DFT results

Crystal  Symmetry  System  Theory  Remark  Calculated band-gap energy [eV]  measured
orthorhombic LiSi2N3  Cmc21  applied [100]–[001] shear of +3.38%  PBEsol+D3  -  5.1  unstrained LiSi2N3 (Cmc21): band gap 6.4 eV (powder)
orthorhombic AcSCl  Pnma  -  HSE06  -  4.2  -
tetragonal TlInSe2  I4/mcm  -  DD-r2SCANH with spin-orbit coupling  -  1.2  band gap 1.1 eV
monoclinic CrSbF8  C2/m  -  r2SCAN+U  -  3.5  -
trigonal ZnGeN2  P3m1  -  TPSS  -  0.0  ZnGeN2 (beta-NaFeO2-type orthorhombic, Pna21): band gap 3.4 eV (powder, UV-vis diffuse reflectance)
tetragonal Li2PbSn2  I4mm  -  r2SCAN  -  0.0  -
monoclinic RbK2VO4  Cc  -  HSE06  -  5.6  -
Ga6P2As3Sb  Cm  -  vdW-DF-cx  doubtful: the gap is so narrow that the bands may be crossed or inverted  0.1  -
trigonal CaZn2P2  P-3m1  under uniaxial strain of -3% in the [0001] direction, other dimensions fixed  PBEsol  -  0.6  -
ZnSc2Se4  Fd-3m  -  HSE06  -  1.0  band gap 1.33 eV (powder, band-to-band photoluminescence peak)
monoclinic Cu2SiS3  Cc  -  HSE06  -  2.5  band gap 2.56 eV (powder)
D4-ordered AgSbTe2  -  -  HSE06  -  0.0  AgSbTe2 (alloy, Fm-3m): band gap 0.38 eV (infrared diffuse reflectance edge)